According to r2SCAN meta-GGA, CsNa2Mn3As3 (P4/nmm) has a net spin moment of 0.00 Bohr magnetons per atom.

At the DFT (PBE) level, VSiB (Cmcm) shows an energy relative to competing phases of 27 meV per atom.

Measurements on YAuGe (P63mc) find a volume of 20.52 Å³/atom (diffraction). At the r2SCAN meta-GGA level, YAuGe (P-6m2) shows an atomic volume of 20.9 A^3/atom.

At the PET-OMat-S+D3(BJ) (machine-learned potential) level, SnMoS4 (P-6m2) (+1.5% uniaxial strain along [0001]) shows a frequency of the lowest Γ-point optical mode (negative values denote imaginary frequencies) of 27.87 cm-1.

According to r2SCAN, from the optical spectrum, Li2PtSi2 (R-3m) (wavelength: 633, thickness: 10) has a plasma frequency ωp of the free electrons of 3.61 eV.

According to LDA+U, MgGeO2 (R-3m) has a frequency of the lowest Γ-point optical mode (negative values denote imaginary frequencies) of -93.78 cm-1, a one-third of the trace of the high-frequency dielectric tensor of 6.425 and a static refractive index n(0) averaged over directions of 2.535.

At the r2SCAN meta-GGA level, K2PtRuO6 (Imma) shows a net spin moment of 0.00 Bohr magnetons per atom.

At the DFT (PBEsol) level, PbThTe (P4/nmm) shows an electrical resistivity due to phonon scattering at 300 K along the least resistive direction of 8.17 micro-ohm cm, a ratio of the resistivity along the least conductive direction to that along the most conductive of 22.84, a ρph(77 K) from Ziman's resistivity formula of 2.48 micro-ohm cm, a temperature coefficient of resistivity (TCR) due to electron-phonon scattering at 300 K of 0.34 % per K, a Drude relaxation time at 300 K of 22.0 fs and an unscreened plasma energy ħω_p calculated with the PBEsol functional of 4.30 eV.

As measured, SrC2 (I4/mmm) has a volume of 19.09 Å³/atom (diffraction). At the PET-MAD-S 1.6 (machine-learned potential) level, tetragonal SrC2 (I4/mmm) shows an atomic volume of 19.1 A^3/atom.

According to r2SCAN+U, MnTaO3F (Cc) has an atomic volume of 12.2 A^3/atom.

According to MS2, CdZnSe2 (P-4m2) has an atomic volume of 25.5 A^3/atom.

According to r2SCAN meta-GGA, antifluorite K2O (Fm-3m) has a calculated Kane energy EP of the lowest direct interband transition of 3.36 eV.